Computed values

Nb$_{2}$Mo (space group P4/mmm)
functional: HSE03
volume: 16.9 Å³ per atom

Ba$_{3}$CrN$_{3}$ (space group P6$_{3}$/m)
functional: r²SCAN
volume: 23.4 Å³ per atom

rock-salt CaO (space group Fm-3m), -3.6% biaxial strain in the (110) plane
functional: HSE06
volume: 13.1 Å³ per atom
measured: unstrained CaO (Fm-3m): volume 13.92 Å³/atom (300 K, diffraction)

AuOsBr6 (space group C2/m)
functional: r2SCAN+rVV10
volume: 28.5 Å³ per atom